r²SCAN+rVV10 gives C5H2N4 in Pca21 a K_0 of 19 GPa.
r2SCAN predicts that ordered Hf0.2Zr0.8N in I4/m has a K_0 of 267 GPa.
r2SCAN predicts that Mn2YSi2 in I4/mmm has a K_0 of 128 GPa.
r2SCAN gives pyrochlore Os2Hg2O7 a K_0 of 192 GPa.
r2SCAN predicts that Sc5AgAl4 in P4/mmm has a K_0 of 83 GPa.
r²SCAN+U gives Cr4Li3O8 in P1 a K_0 of 130 GPa.
r²SCAN+U gives SrCoC2O6 in P-1 a K_0 of 94 GPa.
r2SCAN gives Fe2Ba2Ge2N in C2/m a K_0 of 49 GPa.
PET-OMat-S (machine-learned potential) predicts that Au6BBi2 in Fm-3m (fixed Pd6BBi2 cell) has a K_0 of 214 GPa.
r²SCAN+D3(BJ) predicts that TaWS4 in P-6m2 has a K_0 of 61 GPa.
r2SCAN gives La2Si2As2P3H in P21 a K_0 of 66 GPa.
r2SCAN gives SnAs3 in R-3m a K_0 of 44 GPa.
r²SCAN+rVV10 predicts that Sn5Te7 in C2/m has a K_0 of 31 GPa.
r2SCAN predicts that tetragonal SnTiO3 has a K_0 of 75 GPa. Measurements on SnTiO3 (R-3) find a bulk modulus of 23 GPa (synchrotron powder diffraction in a diamond anvil cell to 19 GPa).
r2SCAN predicts that AuYBa in P4/nmm has a K_0 of 35 GPa.
PBEsol gives wurtzite cadmium monosulfide a K_0 of 62 GPa. Experiment gives it a bulk modulus of 62 GPa (wurtzite, 298 K).
r2SCAN gives ReTaSi in P-62m a K_0 of 276 GPa.
r2SCAN gives Al3PdMg2 in R-3m a K_0 of 90 GPa.
r2SCAN gives ordered Ta0.6Nb0.4 in I4/mmm a K_0 of 192 GPa.
PBEsol predicts that InYGe2O7 in C2 has a K_0 of 127 GPa.
r²SCAN+rVV10 gives C16H28Co2N2O22P4 in P-1 a K_0 of 27 GPa.
r2SCAN predicts that Zn2PtMgSr in Imm2 has a K_0 of 58 GPa.
r2SCAN predicts that Ca3Si4 in P63/m has a K_0 of 61 GPa.
r²SCAN+rVV10 gives SnLa3C in Pm-3m a K_0 of 67 GPa.
PET-MAD-S 1.6 (machine-learned potential) gives TiHfCN in P-6m2 a K_0 of 234 GPa.
r2SCAN predicts that Sr3CaZn4 in P4/mmm has a K_0 of 30 GPa.
r²SCAN+rVV10 predicts that Nb18Sb11Te31 in P3m1 has a K_0 of 101 GPa.
r2SCAN gives orthorhombic CoMnSi a K_0 of 168 GPa.
PBEsol gives Ni2PdRu in P4/mmm a K_0 of 250 GPa.
r2SCAN predicts that V2CaS3 in R-3c has a K_0 of 78 GPa.
r2SCAN predicts that Ru3Ta in Pm-3m has a K_0 of 300 GPa.
r²SCAN+rVV10 predicts that RbCd4AsP2 in R-3m has a K_0 of 45 GPa.